{"formula": "InSe monolayer contacted by Pt(111)", "xc": "r2SCAN+rVV10", "ideal work of separation (unrelaxed) [J m⁻²]": 0.944, "interfacial spacing [Å]": 2.43, "WF of the contact [eV]": 5.86, "vacuum level (VL) shift due to the added sheet [eV]": -1.12}
{"formula": "Bi12Rh4Sr", "sg": "Im-3, cubic", "xc": "r2SCAN+rVV10", "ΔE_f [eV atom⁻¹]": -0.29}
{"formula": "2H-silver indium oxide", "sg": "P6_3/mmc, hexagonal", "xc": "DFT-HSE06", "calculated energy gap [eV]": 1.65, "observed": "AgInO2 (R-3m): optical gap 1.9 eV (optical onset)"}
{"formula": "AgO6TeV", "sg": "P-31c, trigonal", "case": "p-type conduction", "xc": "r2SCAN + spin-orbit coupling", "remark": "The undoped crystal's own electrons and holes change the coefficient by 10 μV/K or more up to 10¹⁹ per cm³ at 300 K, up to 10²⁰ at 600 K and up to 10²¹ at 900 K, and the second set's often at heavier doping and lower temperature too. Those values, of which some even have their sign reversed, hang on the gap, and on giving electrons and holes the same relaxation time. r2SCAN usually makes a gap too narrow. HSE06 gives these bands a gap of 1.08 eV", "S at carrier concentration 1e+18 cm⁻³ and T = 300 K [uV/K]": -23, "S at carrier concentration 1e+19 cm⁻³ and T = 300 K [uV/K]": 253, "S at carrier concentration 1e+20 cm⁻³ and T = 300 K [uV/K]": 244, "S at carrier concentration 1e+21 cm⁻³ and T = 300 K [uV/K]": 92}
{"formula": "ilmenite-type lithium metaarsenate", "case": "temperature: 300, mass of: Li, mass: 39.1", "xc": "Boltzmann equation in r2SCAN, with Li's mass set to 39.1", "relative coherence contribution to the lattice thermal conductivity at room temperature (BTE, r2SCAN, one element's mass changed) [%]": 3.16, "4-phonon to total scattering rate ratio τ_4ph⁻¹/τ_tot⁻¹ for heat-carrying modes with one element's mass rescaled (phonon BTE, r2SCAN, 300 K) [%]": 15.2, "phonon MFP at 50% κ_L accumulation at room temperature from the r2SCAN BTE with the atomic mass of one element modified [nm]": 42.7, "lattice thermal conductivity along the a axis at room temperature from the Boltzmann transport equation in r2SCAN with the atomic mass of one element changed [W/(m K)]": 14.60, "b-direction κ_ph at room temperature from the Peierls–Boltzmann equation at the r²SCAN level, with one element assigned a different atomic mass [W/(m K)]": 14.60, "phonon thermal conductivity in the c direction at room temperature from the BTE with r2SCAN force constants and one element assigned a different mass [W/(m K)]": 3.94}
{"formula": "Br8CrGe2Tl", "sg": "P-3, trigonal", "xc": "r2SCAN+U+rVV10", "ab-plane effective electron mass [m₀]": 1.7, "m_e* along c [m₀]": 8.1}
{"formula": "GaSb3Ti5", "sg": "P6_3/mcm, hexagonal", "xc": "DFT-r2SCAN", "calculated density [g/cm3]": 6.98, "energy relative to competing phases [meV atom⁻¹]": -36, "cohesive energy of the solid [eV atom⁻¹]": 4.39, "electronic DOS g(E_F) [per eV per atom]": 0.53}
{"formula": "B8MgTa3", "sg": "P6/mmm, hexagonal", "xc": "DFT-r2SCAN", "zz component of the Mg electric-field-gradient tensor in its principal axis system [×10²¹ V/m²]": 0.42, "(V_xx − V_yy)/V_zz at the Mg site": 0.00, "magnitude of e²qQ/h at the Mg site [MHz]": 2.02, "highest NQR transition frequency for Mg [MHz]": 0.605}
{"formula": "LiMn2O10S2", "sg": "P1, triclinic", "xc": "r2SCAN+U", "m_e* along c [m₀]": 0.25}
{"formula": "CeCoGe3", "sg": "I4mm, tetragonal", "case": "(1 0 0) surface, 6.4 Å film", "xc": "PBEsol+SOC", "WF [eV]": 4.06}
{"formula": "Ba3Mo2O9", "sg": "R-3c, rhombohedral", "xc": "DFT-HSE06", "remark": "without LO-TO splitting", "highest phonon wavenumber at q = 0 (without LO–TO splitting) [cm⁻¹]": 877}
{"formula": "PdIn2Ga3", "sg": "P63/mmc", "xc": "DFT-r2SCAN", "shear modulus of elasticity [GPa]": 18.8, "modulus of elasticity in tension [GPa]": 52.0, "transverse contraction ratio": 0.38, "calculated density [g/cm3]": 7.95, "bulk modulus (K) [GPa]": 71.2, "A_U": 0.69}
{"formula": "C8H8Cu3Na2O16", "sg": "P-1, triclinic", "xc": "r2SCAN+U+rVV10", "calculated smallest direct band-gap energy E_g,dir [eV]": 1.73}
{"formula": "arsenic pentoxide", "sg": "P4_12_12, tetragonal", "case": "Mo(As) defect, site 4a at 0.1 0.1 0", "xc": "r2SCAN with HSE06 band edges", "ZPL (h⁺ capture at q = 0) [eV]": 2.66, "d_FC (hole capture, initial charge state 0) [eV]": 0.85, "⟨ħω⟩ (h⁺ capture, initial q = 0) [meV]": 93, "S (Huang–Rhys, lower bound) for h⁺ capture at q = 0": 9.2, "classical barrier for nonradiative hole capture in charge state 0 [eV]": 0.96, "luminescence band maximum for radiative capture of a hole by the defect with charge 0 [eV]": 1.81}
{"formula": "gadolinium diiodide", "sg": "R3m, rhombohedral", "xc": "r2SCAN+rVV10", "basal-plane hole effective mass [m₀]": 0.55, "c-axis hole effective mass [m₀]": 0.77}
{"formula": "B6Sc2W", "sg": "P6_3/mmc, hexagonal", "xc": "DFT-r2SCAN", "calculated density [g/cm3]": 6.74, "energy relative to competing phases [meV atom⁻¹]": 9, "cohesive energy of the solid [eV atom⁻¹]": 6.74, "electronic DOS g(E_F) [per eV per atom]": 0.11}
{"formula": "β-Ca2SiO4", "sg": "P21/c", "xc": "DFT-r2SCAN", "bulk modulus B [GPa]": 109, "observed": "bulk modulus 103 GPa (powder)"}
{"formula": "CuV2", "sg": "P2_1/m, monoclinic", "xc": "DFT-r2SCAN", "plasma frequency [eV]": 3.03, "v_F,rms [×10⁵ m/s]": 2.66, "interconnect figure of merit ρλ [×10⁻¹⁶ Ω m²]": 15.2, "smallest principal plasma frequency [eV]": 2.31, "largest principal plasma frequency [eV]": 3.56, "product of bulk resistivity and mean free path (ρ_0λ) along the optimal axis [×10⁻¹⁶ Ω m²]": 11.0}
{"formula": "C9H12CuN2O7", "sg": "P-1, triclinic", "xc": "DFT-HSE06", "calculated energy gap [eV]": 4.20}
{"formula": "MgPt5", "sg": "Cmmm, orthorhombic", "xc": "DFT-PBEsol", "calculated energy gap [eV]": 0.00}
{"formula": "IrRh6Sc", "sg": "P4/mmm, tetragonal", "xc": "DFT-r2SCAN", "zz component of the Sc electric-field-gradient tensor in its principal axis system [×10²¹ V/m²]": -0.82, "(V_xx − V_yy)/V_zz at the Sc site": 0.00, "magnitude of e²qQ/h at the Sc site [MHz]": 4.36, "highest NQR transition frequency for Sc [MHz]": 0.935}
{"formula": "AuO", "sg": "C2/c", "case": "at 300 K", "xc": "DFT-r2SCAN", "median group velocity v_g of the heat carriers in the direction of maximum thermal conductivity [km/s]": 1.5, "median lifetime of heat-carrying phonons along the direction of highest thermal conductivity [ps]": 25}
{"formula": "SrMn2AsP", "sg": "I4mm", "case": "at 600 K", "xc": "DFT-r2SCAN", "intragrain lattice thermal conductivity along a for a grain size of 100 nm [W/(m K)]": 1.8, "κ_L ∥ b (within one 100 nm grain) [W/(m K)]": 1.8, "phonon thermal conductivity in the c direction inside one 100 nm grain [W/(m K)]": 0.73}
{"formula": "HfInV2", "sg": "P4/mmm, tetragonal", "xc": "OFR2", "remark": "not the ground state; doubtful", "V/N [Å³ per atom]": 16.8}
{"formula": "F8NaOs", "sg": "P4/nmm, tetragonal", "xc": "DFT-r2SCAN", "E_coh with spin-orbit coupling [eV atom⁻¹]": 3.58}
{"formula": "Ho(10-10)/La2TiO5(010) interface", "xc": "r2SCAN+rVV10", "remark": "this method failed a lab check: work of separation", "work of separation [J m⁻²]": 1.49}
{"formula": "Na2HfBr6", "sg": "C2/m", "xc": "DFT-r2SCAN", "remark": "without LO-TO splitting", "highest phonon wavenumber at q = 0 (without LO–TO splitting) [cm⁻¹]": 200}
{"formula": "MgZn4Se2Te3", "sg": "R3m", "xc": "DFT-r2SCAN", "minimum optical phonon frequency ω_min at the Γ point (imaginary modes negative) [cm⁻¹]": 28.71}
{"formula": "Sb3ScSe4Te2", "sg": "Cm, monoclinic", "case": "-2% uniaxial strain along [010]", "xc": "r2SCAN+D3(BJ)", "calculated energy gap [eV]": 0.64}
{"formula": "SiC2N4(100)/Na2PtO2(010) interface", "xc": "r2SCAN+rVV10", "smallest cross-interface atomic separation [Å]": 2.37}
{"formula": "PbSbTi2Zr2", "sg": "I4mm, tetragonal", "xc": "MACE-MPA-0 (machine-learned potential)", "minimum optical phonon frequency ω_min at the Γ point (imaginary modes negative) [cm⁻¹]": 71.01}
{"formula": "Ta2Zn3Al", "sg": "P63/mmc", "xc": "DFT-r2SCAN", "interband imaginary permittivity ε″ at 3 eV": 14, "interband imaginary permittivity ε″ at 5 eV": 11}